rock-salt terbium nitride, (311)-oriented surface, half a plane of Tb termination above N, from the bulk band edges / HSE (remark: 4f levels left out) / surface electron affinity: 1.9 eV
trigonal TaPbC<sub>2</sub> [P3m1, trigonal] / LDA (remark: doubtful: it includes the strain energy of another functional's geometry) / heat of formation: 0.9 eV/atom
TiSe [P-6m2] / r²SCAN / atomic volume: 17 Å³ per atom; vs expt.: TiSe (P63/mmc): volume = 17.06 Å³/atom (diffraction)
K3LiMn2Cl9 [P-3m1] / r2SCAN+U / average Bader charge of K: 0.89 e / average Bader charge of Li: 0.91 e / average Bader charge of Mn: 1.54 e / average Bader charge of Cl: -0.74 e
tetragonal MoRh [P4/mmm, tetragonal], (110)-oriented surface, 11.5 Å slab / MS0 (remark: doubtful: it includes the strain energy of another functional's geometry) / specific surface energy: 3.2 J/m^2
tetragonal LiPaAsN [P4/nmm, tetragonal] / r²SCAN / in-plane (ab) hole effective mass: 0.26 m_e / effective hole mass along the crystallographic c axis: 0.60 m_e
trigonal Sr<sub>3</sub>Al<sub>2</sub>TiO<sub>9</sub> [P-3m1, trigonal] / r²SCAN / density of states at the Fermi energy: 0.38 per eV per atom
triclinic Nb<sub>2</sub>Se<sub>9</sub> [P-1, triclinic], 300 K / r2SCAN+rVV10 / phonon thermal conductivity (κ<sub>ph</sub>): 1.3 W m-1 K-1 / lattice thermal conductivity κ<sub>l</sub> in the absence of isotopic disorder: 1.3 W m-1 K-1 / κ<sub>L</sub> at 100 nm grain size: 1.0 W m-1 K-1 / lattice heat diffusivity: 0.88 mm²/s / constant-volume heat capacity: 1.50 MJ/(m³ K) / heat-capacity-weighted mean anharmonic linewidth relative to frequency (%): 3.2
monoclinic Co<sub>4</sub>RhIr<sub>3</sub> [C2/m, monoclinic] / r²SCAN / orbital-resolved DOS at E<sub>F</sub> for Co 3d (eV⁻¹ per Co atom): 1.03 / orbital-resolved DOS at E<sub>F</sub> for Rh 4d (eV⁻¹ per Rh atom): 0.86 / orbital-resolved DOS at E<sub>F</sub> for Ir 5d (eV⁻¹ per Ir atom): 0.97
orthorhombic RbBe<sub>4</sub>(BO<sub>3</sub>)<sub>3</sub> [Pnma, orthorhombic] / r²SCAN / E_above_hull: 0.0 meV/atom / cohesive energy: 6.31 eV/atom / mass per unit volume: 2.79 g/cc
tetragonal praseodymium oxyiodide (PrOI) [P4/nmm, tetragonal], holes / HSE / Seebeck coefficient S at T = 600 K and doping concentration 1e+18 cm⁻³: 733 μV/K / Seebeck coefficient S at T = 600 K and doping concentration 1e+19 cm⁻³: 534 μV/K / Seebeck coefficient S at T = 600 K and doping concentration 1e+20 cm⁻³: 338 μV/K / Seebeck coefficient S at T = 600 K and doping concentration 1e+21 cm⁻³: 158 μV/K
tetragonal Ca<sub>2</sub>Ga<sub>7</sub>Ge [P-4m2, tetragonal] / r²SCAN (remark: elastically unstable) / mass per unit volume: 5.27 g/cc
SnF4 [I4/mmm], O on F's site, site 4c at 0 0.5 0, in the growth that favours it most / r2SCAN+rVV10 with HSE06 band edges (remark: further charges may be stable) / defect formation energy E^f for a mid-gap Fermi level: 2.03 eV
trigonal Hf<sub>2</sub>SnS<sub>4</sub>Se<sub>2</sub> [P-3m1, trigonal], [0001]–[1-100] shear strain: +3.6% / r2SCAN+D3(BJ) / lowest ω<sub>opt</sub>(Γ) (< 0 if imaginary): 12.91 cm⁻¹
monoclinic Co<sub>2</sub>PdSe<sub>4</sub> [C2/m, monoclinic] / r²SCAN / L* value: 77 / redness (a*): 1 / CIE 1976 b* coordinate: 5 / C* value in CIELAB color space: 5
tetragonal MnPdAuZn [I-4m2, tetragonal] / r²SCAN / magnetic moment per atom: 1.1 μB/atom
LaAg10Al2 [Fmmm] / r²SCAN / optical reflectivity R at 450 nm: 65 % / optical reflectivity R at 550 nm: 71 % / optical reflectivity R at 633 nm: 74 % / optical reflectivity R at 650 nm: 74 %
orthorhombic SrZnIn<sub>3</sub> [Cmcm, orthorhombic] / r²SCAN / n(Zn 3d) per atom summed over filled states: 10 / band center ε_3d − E<sub>F</sub> of occupied Zn states: -7.65 eV / n(In 5s) per atom summed over filled states: 1.2 / band center ε_5s − E<sub>F</sub> of occupied In states: -5.67 eV / n(In 5p) per atom summed over filled states: 2.5 / band center ε_5p − E<sub>F</sub> of occupied In states: -2.85 eV
monoclinic PbSnS<sub>2</sub> [P2<sub>1</sub>/m, monoclinic], temperature: 600, bands: hse06, carriers: holes, doping: 19 / perturbation theory (r2SCAN) / clamped-ion permittivity ε<sub>∞</sub> used for AMSET transport calculations: 12.0
rhombohedral Rb<sub>4</sub>YAc<sub>3</sub>Se<sub>8</sub> [R-3m, rhombohedral] / r2SCAN+rVV10 / atomic volume: 34 Å³ per atom
hexagonal Sc<sub>3</sub>Au<sub>2</sub>Sn<sub>3</sub> [P-62m, hexagonal] / r²SCAN / atomic volume: 21 Å³ per atom
Ruddlesden–Popper Sr3Ti2O7 [I4/mmm], Cl on O's site, site 4e at 0 0 0.31, in the growth that favours it most / r2SCAN with HSE06 band edges (remark: further charges may be stable) / formation energy E<sub>f</sub> of the defect with charge +1 for a Fermi level at the top of the valence band: -2.36 eV
monoclinic Bi<sub>2</sub>(SeO<sub>3</sub>)<sub>2</sub>(SeO<sub>4</sub>) [C2/c, monoclinic] / r²SCAN / n(O 2p) per atom summed over filled states: 4.9 / centre of gravity of the occupied O 2p states with respect to the top of the valence band: -2.61 eV
monoclinic Sr<sub>3</sub>Ni<sub>2</sub>Zn<sub>4</sub> [C2/m, monoclinic] / r²SCAN / d<sub>NN</sub>(Ni–Zn): 2.42 angstrom / d<sub>NN</sub>(Sr–Zn): 3.15 angstrom